Table 3. First ionisation energy of some elements
Element	IE (eV)
potassium	4.34
calcium	6.11
scandium	6.56
titanium	6.83